Formula & Symmetry & Case & Functional & Remark & Result & measured \\
\hline
chalcopyrite MgSiAs2 & I-42d & - & HSE06 & - & theoretical minimum direct energy gap 1.842 eV & band gap 1.83 eV \\
CuIn2PS2 & I-4m2 & Mg on In's site & r²SCAN with HSE06 band edges & - & E(0/-) - E$_{VBM}$ 0.05 eV; E$_{CBM}$ - E(0/-) 0.93 eV & - \\
LaMg$_2$GeN & #63 & - & HSE06 & - & theoretical bandgap 0.00 eV & - \\
sodium hydrogen sulfide & #11 & CB electrons & HSE06 + spin-orbit coupling & - & peak relaxation-time-normalized power factor at 300 K with S at least 100 μV K⁻¹ in absolute value 2.5 ×10¹⁰ W/(m K² s); peak relaxation-time-normalized power factor at 600 K with S at least 100 μV K⁻¹ in absolute value 7.1 ×10¹⁰ W/(m K² s); peak relaxation-time-normalized power factor at 900 K with S at least 100 μV K⁻¹ in absolute value 18 ×10¹⁰ W/(m K² s) & - \\
YGeBi & #63 & - & r²SCAN & - & lowest ω$_{opt}$(Γ) (< 0 if imaginary) 56.72 cm-1 & - \\
P63/mmc CuS(0001) on P63/mcm Ti5Si3(0001) & - & - & r²SCAN+rVV10 & - & ideal work of separation 3.87 J/m²; shortest distance across the interface 2.32 angstrom; Φ(CuS) − Φ(Ti$_5$Si$_3$) 0.76 eV & - \\
YAgF$_4$ (yttrium silver fluoride) & #123 & - & PET-MAD-S 1.6 (machine-learned potential) & - & elastic constant C$_{44}$ 25.68 GPa; ν$_H$ 0.315; polycrystalline longitudinal sound velocity 5.061 km/s; transverse sound velocity v$_t$ of the polycrystalline aggregate 2.632 km/s; θ$_D$ from the mean sound velocity 362.8 K & - \\
Zr$_2$TiNi$_2$Pd$_2$As$_4$ & #6 & CB electrons & HSE06 + spin-orbit coupling & - & maximum power factor per unit relaxation time (PF/τ) at 300 K 4.8 ×10¹⁰ W/(m K² s); maximum power factor per unit relaxation time (PF/τ) at 600 K 11 ×10¹⁰ W/(m K² s); maximum power factor per unit relaxation time (PF/τ) at 900 K 10 ×10¹⁰ W/(m K² s) & - \\
PdTeO$_4$ & #60 & - & r²SCAN & - & band gap pressure coefficient -0.1 meV/GPa; theoretical ∂E$_g$/∂(ln V) 0.01 eV; theoretical change in the smallest direct energy gap per unit volumetric strain 0.42 eV; log-log slope of magnetic moment versus volume 0.21; bulk modulus 164 GPa & - \\
Fe$_x$In$_{1-x}$PO$_4$ (x = 0.5) & #63 & chemically disordered alloy & r²SCAN+U & - & E$_{form}$ -2.27 eV per atom & - \\
hexagonal chromium monohydride & - & - & HSE06+D3 & - & elastic constant C$_{33}$ 183 GPa; elastic constant C$_{44}$ 81.9 GPa; elastic constant C$_{66}$ 91.9 GPa & - \\
Cs2IrOCl5 & Cmcm & (001) surface, 4.3 Å film & HISS & - & theoretical bandgap 3.42 eV & - \\
Ca$_4$GeP$_4$ & #137 & hole-type charge carriers & r²SCAN + spin-orbit coupling & The undoped crystal's own electrons and holes change the coefficient by 10 μV/K or more up to 10¹⁹ per cm³ at 600 K and up to 10²⁰ at 900 K, and the second set's often at heavier doping and lower temperature too. Those values, of which some even have their sign reversed, hang on the gap, and on giving electrons and holes the same relaxation time. r2SCAN usually makes a gap too narrow. HSE06 gives these bands a gap of 0.79 eV & Seebeck coefficient S at T = 600 K and doping concentration 1e+18 cm⁻³ 41 μV K⁻¹; Seebeck coefficient S at T = 600 K and doping concentration 1e+19 cm⁻³ 425 μV K⁻¹; Seebeck coefficient S at T = 600 K and doping concentration 1e+20 cm⁻³ 272 μV K⁻¹; Seebeck coefficient S at T = 600 K and doping concentration 1e+21 cm⁻³ 108 μV K⁻¹ & - \\
SrAgSeBr & #166 & - & r²SCAN+rVV10 & - & effective mass of electrons 0.34 m_0 & - \\
Ca3LaIn4 & R-3m & - & r²SCAN & - & stiffness coefficient c$_{11}$ 84.2 GPa; stiffness coefficient c$_{12}$ 24.6 GPa; stiffness coefficient c$_{13}$ 16.6 GPa; stiffness coefficient c$_{33}$ 90.6 GPa; stiffness coefficient c$_{44}$ 18.2 GPa; stiffness coefficient c$_{14}$ -14.7 GPa & - \\
Ta-Fe compound Ta$_3$Fe & #123 & - & r²SCAN & - & DOS at the Fermi level (SOC included) 0.58 per eV per atom; cohesive energy with SOC 6.80 eV per atom & - \\
4H-silicon carbide & - & Si-on-C antisite (Si$_\text{C}$), Wyckoff position 2a (0, 0, 0.19) & r²SCAN with HSE06 band edges & - & zero-phonon line (ZPL) for electron capture at q = +1 2.58 eV; lattice relaxation energy for electron capture by the +1 charge state 0.26 eV; average phonon energy ⟨ħω⟩ for electron trapping at a defect of charge +1 86 meV; lower limit on the Huang–Rhys factor for electron capture by a center of charge +1 3.1; classical activation energy for non-radiative electron capture by a centre of charge +1 5.10 eV; PL peak position for radiative electron capture by the +1 charge state 2.32 eV & - \\
Li$_2$InI$_3$ (lithium indium iodide) & #12 & - & r²SCAN+rVV10 & - & volume per atom 35.2 Å³ per atom & - \\
La-Y-Pd-Pt compound LaYPdPt & #38 & - & r²SCAN & - & ⟨V$_{Bader}$⟩(La) 21.8 Å^3; ⟨V$_{Bader}$⟩(Y) 16.2 Å^3; ⟨V$_{Bader}$⟩(Pd) 26.7 Å^3; ⟨V$_{Bader}$⟩(Pt) 30.2 Å^3 & - \\
BaHfP2O8 & C2/m & +1.5% uniaxial strain along [001], other dimensions held & PET-OMat-S (machine-learned potential) & - & ΔE vs. the undeformed cell 1.064 meV/atom; uniaxial tensile stress (negative in compression) 1.449 GPa & - \\
Ag$_5$PdF$_8$ (silver palladium fluoride) & #82 & - & r²SCAN & - & μ$_{0M}$ 0.062 T & - \\
Nb$_2$CoP (niobium cobalt phosphide) & #11 & - & r²SCAN & - & number of electrons in occupied 4d states per Nb atom 4.3; DOS-weighted average of E − E$_F$ over occupied Nb 4d states -2.71 eV; number of electrons in occupied 3d states per Co atom 7.8; DOS-weighted average of E − E$_F$ over occupied Co 3d states -2.20 eV; number of electrons in occupied 3p states per P atom 3.6; DOS-weighted average of E − E$_F$ over occupied P 3p states -5.13 eV & - \\
Ta-V compound Ta$_4$V$_3$ & #191 & - & PBEsol & - & lowest ω$_{opt}$(Γ) (< 0 if imaginary) 105.0 cm-1; ab-plane electron-phonon resistivity at 300 K 58.71 uOhm cm; ρ$_c$ (phonon-limited, 300 K) 72.87 uOhm cm; electron-phonon coupling strength λ 0.681; average distance an electron travels between collisions at 300 K 1.794 nm & - \\
BiGaO3 & Pcca & - & r²SCAN+rVV10 & - & theoretical density 7.93 g/cm^3; E$_{compound}$ − E$_{competing}$ phases 16 meV/atom; cohesive energy 4.57 eV per atom & - \\
Ca2AuO2Cl & R-3m & - & MACE-MPA-0+D3(BJ) (machine-learned potential) & - & E$_{form}$ -2.31 eV per atom & - \\
Gd$_3$In$_5$O$_{12}$ (gadolinium indium oxide) & #164 & pair: Gd In & a learned potential & - & minimum MLIP antisite pair formation energy (cells relaxed with the MLIP, not with DFT) -0.35 eV; energy above the parent crystal of the most favorable other chemical ordering, from a machine-learning interatomic potential in cells optimized by it and not by DFT (smallest cells, or any if clearly below the parent) -1 meV/atom & - \\
Cr-Ni-Ir compound Cr$_2$Ni$_6$Ir & #69 & Ir-193 Moessbauer spectrometry & r²SCAN & - & Ir Mössbauer isomer shift with respect to iridium metal 1.49 mm/s & - \\
Ag$_2$ZnSiSe$_4$ & #82 & - & r²SCAN + spin-orbit coupling & - & thermoelectric power of the undoped crystal parallel to the a axis at 900 K -559 μV K⁻¹; Seebeck coefficient along c at zero doping and T = 900 K -626 μV K⁻¹ & - \\
Y-Ni-In-Sn compound Y$_2$Ni$_4$InSn$_3$ & #115 & - & r²SCAN & - & DOS at the Fermi level (SOC included) 0.60 per eV per atom & - \\
Ce-Hg-Pb compound CeHg$_4$Pb & #191 & - & r²SCAN & - & volume per atom 25.7 Å³ per atom & - \\
Ti-Mn-Fe compound Ti$_4$Mn$_3$Fe & #139 & 42% unlike-species pairs, I4/mmm ordering & MACE-MPA-0 (machine-learned potential) & - & total-energy difference E − E(ordered P4/mmm) -14.64 meV/atom & - \\
SrTa$_2$V$_2$O$_{11}$ (strontium tantalum vanadium oxide) & #8 & - & r²SCAN & - & theoretical min. direct gap 3.17 eV; theoretical band gap with SOC 3.10 eV & - \\